crystal & space group & system & theory & remark & result & lab value \\
\hline
orthorhombic CsZnGaS$_3$ & Amm2, orthorhombic & - & DFT-r2SCAN & - & net magnetic moment 0.00 μB per atom & - \\
trigonal HfP$_2$O$_6$F$_2$ & P$\bar{3}$m1, trigonal & - & r2SCAN+D4 & - & density 4.14 g/cm³; energy above competing phases -32 meV/atom & - \\
monoclinic Mg$_2$MnCrTe$_4$ & C2, monoclinic & - & r2SCAN+rVV10 & - & density 4.37 g/cm³; cohesive energy 3.24 eV/atom & - \\
CsCr3O8 & P-3m1 & - & PBE+U & - & density 3.19 g/cm³ & - \\
tetragonal NdNiRuGe$_2$ & P4/nmm, tetragonal & - & DFT-r2SCAN & - & volume 17.3 Å³ per atom & - \\
cubic NaZn$_{13}$ & Fm$\bar{3}$c, cubic & neutral vacant Zn site (12-fold site), Zn-rich limit, 28-atom supercell & PBE+D3 & doubtful: it includes the strain energy of another functional's geometry & formation energy 0.15 eV & - \\
orthorhombic TaW$_2$ & Fmmm, orthorhombic & - & DFT-PBEsol & without LO-TO splitting & highest zone-center phonon frequency 195 cm⁻¹ & - \\
monoclinic Ag$_3$AuBr$_6$ & P2/m, monoclinic & - & HSEsol & - & density 6.06 g/cm³; energy above competing phases 60 meV/atom & - \\
CuPt3O6 & Cmmm & - & HSE06+D3 & - & net magnetic moment 0.10 μB per atom & - \\
zinc-blende CdTe & F-43m & +3% biaxial strain in the (001) plane & DFT (LDA) & - & lowest optical phonon at the zone centre (negative if imaginary) 140.2 cm⁻¹ & - \\
Nowotny–Juza LiZnP & - & - & DFT-PBEsol & - & volume 15.3 Å³ per atom & volume = 16.08 Å³/atom (diffraction) \\
hexagonal CaNi$_2$Al$_3$ & P6/mmm, hexagonal & - & DFT-PBEsol & - & formation energy -0.47 eV per atom & - \\
monoclinic VCoB$_8$ & P2$_1$/c, monoclinic & - & DFT-PBE & - & density 4.34 g/cm³; energy above competing phases 126 meV/atom; cohesive energy 6.22 eV/atom; states at Fermi level 0.37 per eV per atom & - \\
tetragonal Ba$_3$OsON$_4$ & I4/mcm, tetragonal & - & DFT-r2SCAN & - & volume 18.3 Å³ per atom & - \\
w-BN & P6$_3$mc, hexagonal & (10$\bar{1}$0) biaxial strain, ε = -2.4% & non-SCC DFTB (tight binding) & - & calculated smallest direct gap 8.578 eV & BN (hexagonal (layered), P63/mmc): smallest direct gap = 6.42 eV (film, 300 K, photocurrent excitation spectroscopy) \\
BeSnF4 & P2/c & - & rev-vdW-DF2 & - & formation energy -2.85 eV per atom & - \\